Compound	Symmetry	System	Functional	Remark	Result	measured
Ba2CeZnS5 (barium cerium zinc sulfide)	Cmc21	-	r2SCAN+rVV10	-	electron effective mass along the a axis 10 m₀	-
Sr3ZnAl4 intermetallic	Pmmn	-	r2SCAN meta-GGA	-	wavelength of the reflectance dip 740 nm; reflectivity at the dip wavelength 51 %	-
beta-carborundum	-	hydrogen-aluminum pair (H_{i}–Al_{Si})	HSE06 hybrid DFT	shallow levels aren't counted	equilibrium charge state over the whole gap 0 e	-
NaBrF2	P63/mmc	-	rSCAN	-	m_e* 0.84 m₀	-
CoFeLa2O8Sr2	Pm	-	r2SCAN+U	has imaginary modes	most imaginary phonon frequency -41 cm-1; phonon cut-off frequency ν_max 720 cm-1; highest LO phonon frequency at Γ 687 cm-1	-
Ba6Mn5O15 (barium manganese oxide)	R32	-	r2SCAN+U	-	calculated energy gap 1.77 eV	-
CsRb3Cd2Pb2 intermetallic	Pm	-	r2SCAN shifted to the HSE06 gap with spin–orbit coupling	-	long-wavelength refractive index 3.50; electronic part of the relative permittivity (ε_el) 12.3; refractive index at 589 nm 3.02; zero-frequency electronic birefringence Δn(0) 0.751; Δn at 589 nm 1.179; direct absorption edge (α = 1 μm⁻¹) 0.72 eV	-
Ag2FeSnS4 (silver iron tin sulfide)	I-42m	(110) slab, top layer FeSnS2, then Ag2S2, from the bulk band edges	r2SCAN meta-GGA	-	surface electron affinity (EA) 5.26 eV	-
CsNa2Bi intermetallic	R3m	-	SevenNet-0 (machine-learned potential)	-	Hill shear modulus 5.72 GPa; VRH-averaged elastic modulus E 14.38 GPa; elastic modulus C11 22.08 GPa; elastic modulus C12 8.24 GPa; elastic modulus C13 4.33 GPa; elastic modulus C33 13.98 GPa	-
Cs3Li2PuBr9 (cesium lithium plutonium bromide)	P-3m1	-	HSE06 hybrid DFT	-	calculated energy gap 1.41 eV	-
CsTlSc2S4 (cesium thallium scandium sulfide)	P-6m2	-	r2SCAN meta-GGA	-	calculated E_g^dir (with SOC) 2.34 eV	-
MgCdTe2	Pmc21	-	r2SCAN+rVV10	-	band gap pressure coefficient 88.3 meV/GPa; calculated band gap volume deformation potential -3.56 eV; calculated direct-gap volume deformation potential a_V -3.56 eV; bulk modulus of elasticity 40.3 GPa	-
Sn3(P2O7)2	P-1	-	r2SCAN+rVV10	-	atomic volume 15.1 Å³ per atom	-
SSeSn	Pbcm	-	r2SCANh	doubtful: it includes the strain energy of another functional's geometry	configurational energy relative to the ordered Ima2 structure containing 71% unlike pairs -3.457 meV/atom	-
Ba2MgAg3Sn4 intermetallic	P-4m2	neutral missing silver atom (5-fold site), supercell size: 30 atoms	HSE06 hybrid DFT	-	DOS near E_F (about ±0.4 eV) 0.403 states/eV per atom	-
Sr2LaGaO5 (strontium lanthanum gallium oxide)	Fmmm	-	r2SCAN meta-GGA	-	bulk modulus divided by modulus of rigidity 1.79; longitudinal speed of sound 5.66 km/s; S-wave velocity V_S 3.21 km/s; average sound velocity 3.56 km/s; Debye temperature T_D 434 K; glass limit of κ_lat 1.1 W/mK	-
B4Ga8O18	Cm	-	r2SCAN+rVV10	-	total magnetic moment per atom 0.00 Bohr magnetons per atom	-
a-Ti33.33O66.67	-	magnesium replacing titanium	HSE06 hybrid DFT	this method failed its lab check; a learned potential made the glass	SD of the (0/-1) level above E_V over sites 0.24 eV; SD of the (-1/-2) level above E_V over sites 0.08 eV; SD of the (0/-2) level above E_V over sites 0.12 eV	-
Sr2MnAlO6 (strontium manganese aluminum oxide)	Fm-3m	-	r2SCAN+U	-	avg. Bader vol. (Sr) 14.6 Å^3; avg. Bader vol. (Mn) 6.4 Å^3; avg. Bader vol. (Al) 3.1 Å^3; avg. Bader vol. (O) 11.8 Å^3	-
O21Se6Sr4V2	Fdd2	-	r2SCANh	-	calculated E_g^dir 3.88 eV	band gap 2.66 eV (powder, UV-vis diffuse reflectance)
Ag2BaGeSSe3	Cm	-	HSE06 hybrid DFT	-	calculated E_g^dir 1.49 eV; calculated band gap with SOC 1.05 eV	-
potassium magnesium trichloride	P4/mbm	-	r2SCAN meta-GGA	-	E_hull 13 meV/atom; cohesive energy (E_coh) 3.50 eV atom⁻¹; D_calc 2.33 g/cm³	KMgCl3 (phase not stated): density 2.2 g/cm³
CaNiIn5	P4/mmm	(100) surface, ending in half a plane of In over CaNiIn2	r2SCAN meta-GGA	-	surface energy γ 0.80 J/m2	-
AgFSeSn	P4/nmm	-	r2SCAN with spin–orbit coupling	The undoped crystal's own electrons and holes change the coefficient by 10 μV/K or more up to 10¹⁸ per cm³ at 900 K, and the second set's often at heavier doping and lower temperature too. Those values hang on the gap, and on giving electrons and holes the same relaxation time. r2SCAN usually makes a gap too narrow. HSE06 gives these bands a gap of 1.60 eV	undoped electrical conductivity over relaxation time along the a axis at 600 K 0.00028 ×10¹⁸ per Ω m s; undoped electrical conductivity over relaxation time along the a axis at 900 K 0.026 ×10¹⁸ per Ω m s; intrinsic electrical conductivity in the c direction divided by the relaxation time at 600 K 5e-05 ×10¹⁸ per Ω m s; intrinsic electrical conductivity in the c direction divided by the relaxation time at 900 K 0.0047 ×10¹⁸ per Ω m s	-